Calculated properties

| compound | space group | system | theory | remark | result | measured |
|---|---|---|---|---|---|---|
| Ti2SeS2 | I4/mmm | - | r²SCAN+rVV10 | - | formation energy -1.37 eV per atom | - |
| ordered Mg0.5Hg0.5Se | Pmn21 | hole carriers | HSE06 + spin-orbit coupling | - | highest power factor over relaxation time (300 K) 8.7 ×10¹⁰ W/(m K² s); highest power factor over relaxation time (600 K) 16 ×10¹⁰ W/(m K² s); highest power factor over relaxation time (900 K) 24 ×10¹⁰ W/(m K² s) | - |
| CdSb2O6 | P-31m | negative charge carriers (e⁻) | r²SCAN + spin-orbit coupling | - | highest power factor over relaxation time (300 K) 2.1 ×10¹⁰ W/(m K² s); highest power factor over relaxation time (600 K) 5.9 ×10¹⁰ W/(m K² s); highest power factor over relaxation time (900 K) 11 ×10¹⁰ W/(m K² s) | - |
| CuHfNS | R-3m | - | PBEsol | - | volume 13.6 Å³ per atom | - |
| PdCsTe | C2/m | - | r²SCAN+rVV10 | - | width of hyperbolic range 1.53 eV; mean interband ε2 from 800 to 2500 nm 2.0 | - |
| K2NiF4-type Ca2SiO4 | I4/mmm | point defect F_O, site 4e at 0 0 0.16, in the growth that favours it most | r²SCAN with HSE06 band edges | further charges may be stable | formation energy with Fermi level at valence band top (charge +1) -2.89 eV; formation energy with Fermi level at valence band top (charge -1) 8.08 eV | - |
| Y2H2Se3S | Pm | - | r²SCAN+D3(BJ) | - | volume 23.5 Å³ per atom | - |
| Sc6SiAs2Se3 | C2/m | - | r2SCAN | - | states at the Fermi level per eV per atom of its element (Sc 3d) 0.55; states at the Fermi level per eV per atom of its element (Si 3p) 0.084; states at the Fermi level per eV per atom of its element (As 4s) 0.003; states at the Fermi level per eV per atom of its element (As 4p) 0.059; states at the Fermi level per eV per atom of its element (Se 4p) 0.058 | - |
| YPd2Zn | P63/mmc | - | r2SCAN | - | bulk modulus 112 GPa | - |
| ZrH2Cl3 | P63/mmc | - | r²SCAN+rVV10 | - | mean Bader charge (Zr) 1.99 e; mean Bader charge (H) 0.00 e; mean Bader charge (Cl) -0.66 e | - |
| Si0.1Ge0.9O2/4H-SiC interface | - | - | r2SCAN | a learned potential made the glass | insulator density 3.483 g/cm³; insulator's optical permittivity 2.513 | - |
| Sr3AlSb3 | Cmce | interstitial Al | r²SCAN+rVV10 with HSE06 band edges | - | transition level above valence band (+3/+2) 0.33 eV; transition level below conduction band (+3/+2) 0.70 eV; transition level above valence band (+2/+1) 0.45 eV; transition level below conduction band (+2/+1) 0.58 eV; transition level above valence band (+1/0) 1.00 eV; transition level below conduction band (+1/0) 0.02 eV | - |
| ordered Zr0.25Ti0.75Se2 | R-3m | - | r²SCAN+rVV10 | - | resistivity times mean free path along worst axis 638 ×10⁻¹⁶ Ω m² | - |
| Cu2O(PO4) | Pnnm | - | r2SCAN | - | field gradient Vzz (P) 3.90 ×10²¹ V/m²; field gradient's asymmetry (P) 0.80 | - |
| CoRb2O3 | Cmce | at 300 K | r²SCAN+U | - | lattice thermal conductivity within one 100 nm grain (a) 1.8 W/(m K); lattice thermal conductivity within one 100 nm grain (b) 0.85 W/(m K); lattice thermal conductivity within one 100 nm grain (c) 1.1 W/(m K) | - |
| BiHf2As | R3m | - | r2SCAN | - | quadrupole coupling size (As) 4.65 MHz; highest NQR line (As) 2.33 MHz | - |
| AuAgBa4 | P4/mmm | - | r2SCAN | - | field gradient's asymmetry (Ba) 0.47; field gradient's asymmetry (Ag) 0.00 | - |
| PtF5 | P21/c | - | r²SCAN+rVV10 | - | mean Bader basin volume (Pt) 11.3 Å³; mean Bader basin volume (F) 12.8 Å³ | - |
| TlCoScCl6 | C2 | - | r²SCAN+U+rVV10 | - | field gradient Vzz (Sc) -0.10 ×10²¹ V/m²; field gradient's asymmetry (Sc) 0.53; quadrupole coupling size (Sc) 0.532 MHz; highest NQR line (Sc) 0.111 MHz | - |
| beryl (Al2Be3Si6O18) | - | - | r2SCAN | - | highest polar longitudinal frequency 1296 cm-1 | - |
| MnNb2O6 | C2/m | - | r²SCAN+U | - | Neel temperature 10 K; mean field temperature 14 K; Curie Weiss temperature -1.8 K; magnon bandwidth 2.1 meV; fastest magnon speed 0.61 km/s; slowest magnon speed 0.38 km/s | MnNb2O6 (Pbcn): Néel temperature 4.4 K (by magnetic susceptibility, on a powder); MnNb2O6 (orthorhombic, Pbcn): Curie-Weiss temperature -18 K |
| TaCu3Se3S | R3m | neutral point defect V_Cu, Cu-rich | r2SCAN | - | formation energy 1.01 eV | - |
| rhombohedral FeBiO3 | R3c | +3.6% shear strain between [1-100] and [11-20] | HSE06 | - | mean distance to the nearest neighbour 1.998 Å; shortest distance from Fe to its first shell of neighbours 1.938 Å; longest distance from Fe to its first shell of neighbours 2.170 Å | - |
| BaRuGe3 | I4mm | - | r2SCAN | - | electrons per atom (filled shells, Ge 4p) 2.8; band centre from the Fermi level (filled shells, Ge 4p) -2.67 eV | - |